K₃Yb(BO₃)₂ (Pnnm, orthorhombic)
functional: r²SCAN
ΔE_hull: 0.0 meV per atom
atomization energy per atom: 5.44 eV per atom
ρ: 3.93 g/cm^3
spin-orbit-corrected formation energy per atom: -2.616 eV per atom

Rb₂Mg₃F₈ (C2/m, monoclinic)
functional: HSE06
calculated minimum direct band gap: 8.47 eV
calculated electronic band gap E_g with SOC included: 8.34 eV

C54 TiSi2 (Fddd)
functional: r²SCAN
interband ε_2 averaged over 800–2500 nm: 21

IrPtNiSi₃ (Pmm2, orthorhombic), cell parameters taken from CoPtNiSi₃
functional: r²SCAN
electronic density of states near the Fermi level (within about 0.2 eV): 0.447 states/eV per atom

Gd2S3-type scandium oxide
functional: HSE06
calculated energy gap: 3.97 eV
observed: Sc2O3 (Ia-3): band gap 6.3 eV

Mn₂FeGeC (C2/m, monoclinic)
functional: r²SCAN
DOS at the Fermi level: 0.38 per eV per atom

CaIn2F8 (C2/m), interstitial H
functional: r²SCAN with HSE06 band edges
zero-phonon line energy E_ZPL for capture of a hole by the defect with charge 0: 5.40 eV
Franck–Condon relaxation energy on hole trapping by the 0 charge state: 2.12 eV
average phonon energy for hole capture in charge state 0: 51 meV
HR factor S, lower limit (h⁺ capture, charge state 0): 41.3
classical barrier for nonradiative hole capture in charge state 0: 1.27 eV
luminescence peak if a centre of charge 0 captures a hole radiatively: 3.28 eV

BaSrMg10 (Pmmm)
functional: r²SCAN
shear elastic modulus: 20.4 GPa
tensile modulus: 49.8 GPa
lateral contraction ratio ν: 0.22
ρ: 2.27 g/cm^3
hydrostatic bulk modulus: 29.9 GPa
universal anisotropy index (5G_V/G_R + K_V/K_R − 6): 0.34